Calculated properties

With PBEsol+SOC, we obtain for TiTa5Ir2 in P-4m2 a λ of 0.32, a partial λ of the lowest three phonon branches relative to λ_tot of 12 %, a superconducting transition temperature of 0.00 K, an anisotropic superconducting transition temperature of 0.00 K, a renormalized Sommerfeld coefficient γ_0(1 + λ_ep) of 14 mJ/(K² mol of formula units) and a total DOS at the Fermi level (both spins) of 0.56 per eV per atom.

With r2SCAN with HSE06 band edges, we obtain for substitutional carbon on the phosphorus site in ZnBaPF in P4/nmm (in the growth that favours it most) (remark: further charges may be stable) a midgap formation energy of 2.89 eV.

With r2SCAN+rVV10, we obtain for Zn2P2S6 in C2/m a vibrational free energy F_vib at T = 50 K of 47 meV/atom, a vibrational free energy F_vib at T = 100 K of 44 meV/atom, a vibrational free energy F_vib at T = 200 K of 29 meV/atom, a vibrational free energy F_vib at T = 298 K of 5 meV/atom, a vibrational free energy F_vib at T = 600 K of -109 meV/atom and a vibrational free energy F_vib at T = 1000 K of -317 meV/atom.

Calculations on AlSc₅ in Cmmm with r2SCAN meta-GGA yield a principal EFG component V_zz at the Al site of 0.52 ×10²¹ V/m², an asymmetry parameter η of the Al EFG tensor of 0.83, a magnitude of the Al quadrupole coupling constant of 1.85 MHz and an Al NQR frequency ν_NQR (highest line) of 0.503 MHz.

With r2SCAN meta-GGA, we obtain for IrAsP in P2₁/c (remark: without LO-TO splitting) an ω_max(Γ) of 496 cm^-1.

Calculations on BaAsSe₂ in C2 with r2SCAN and r2SCAN+rVV10 (remark: signs depend on the cell's orientation) yield a lattice-mediated part of the Pockels coefficient r41 of -0.96 pm/V, a lattice-mediated part of the Pockels coefficient r22 of -1.41 pm/V, a lattice-mediated part of the Pockels coefficient r61 of -1.91 pm/V, a lattice-mediated part of the Pockels coefficient r52 of -0.65 pm/V, a lattice-mediated part of the Pockels coefficient r43 of 1.14 pm/V and a lattice-mediated part of the Pockels coefficient r32 of -0.87 pm/V.

With r2SCAN and HSE06, we obtain for Bi₂EuO₄I in P4/mmm a highest polar LO phonon frequency of 507 cm^-1.

With PET-OMAD-S (machine-learned potential), we obtain for LaRbO₂ in R-3m an atomic volume of 19.2 Å³/atom. When LaRbO2 (R-3m) is measured, the volume is 19.82 Å³/atom (diffraction).

Calculations on HgSn₂PbTe₄ in Cmmm with rSCAN yield a calculated E_gap of 0.00 eV.

Calculations on FeCsBr₄ in Pnma with r2SCAN+SOC yield a magnetocrystalline anisotropy energy per unit volume of 0.061 MJ/m³ and a magnetic anisotropy ΔE of 0.083 meV per magnetic atom.

With DFT (PBEsol), we obtain for Co₂As in I4/mmm an elastic Debye temperature θ_D of 461.6 K.

With r2SCAN with HSE06 band edges, we obtain for Zn on In's site in In2O3 in Pbcn (in the growth that favours it most) a formation energy (charge +2, Fermi level at VBM) of 0.46 eV, a formation energy (charge +1, Fermi level at VBM) of 1.10 eV, a formation energy (charge 0, Fermi level at VBM) of 2.05 eV and a formation energy (charge -1, Fermi level at VBM) of 3.20 eV.

With r2SCAN+SOC, we obtain for Cu₃AsSe₃S in Cm (remark: The undoped crystal's own electrons and holes change the coefficient by 10 μV/K or more up to 10²¹ per cm³ at 300 K, up to 10²¹ at 600 K and up to 10²¹ at 900 K, and the second set's often at heavier doping and lower temperature too. Those values hang on the overlap, and on giving electrons and holes the same relaxation time. r2SCAN can close a real gap. HSE06 gives these bands no gap) an intrinsic electrical conductivity in the most conductive direction divided by the relaxation time at room temperature of 54 ×10¹⁸ per Ω m s, an intrinsic electrical conductivity in the most conductive direction divided by the relaxation time at 600 K of 58 ×10¹⁸ per Ω m s, an intrinsic electrical conductivity in the most conductive direction divided by the relaxation time at 900 K of 65 ×10¹⁸ per Ω m s, an undoped electrical conductivity normalised by relaxation time τ (second principal axis, 300 K) of 49 ×10¹⁸ per Ω m s, an undoped electrical conductivity normalised by relaxation time τ (second principal axis, 600 K) of 54 ×10¹⁸ per Ω m s and an undoped electrical conductivity normalised by relaxation time τ (second principal axis, 900 K) of 61 ×10¹⁸ per Ω m s.

Calculations on substitutional tungsten on the vanadium site in VSr₂N₃ in C2/c with HSE06 hybrid DFT (remark: further charges may be stable) yield an E(+1/0) - E_VBM of 2.36 eV and an E_CBM - E(+1/0) of 0.17 eV.

With r2SCAN meta-GGA, we obtain for Nb₂TiC₃ in C2/m an atomic volume of 10.9 Å³/atom.

Calculations on Y₈Ge₃BiTe₄ in R-3m with r2SCAN+rVV10 yield a L* (CIELAB colour) of 67, a color coordinate a* of 2, a color parameter b* of 5 and a colour coordinate C* (CIELAB) of 5.